Ionization potential
- Re: 756 kJ/mol
- Os: 814 kJ/mol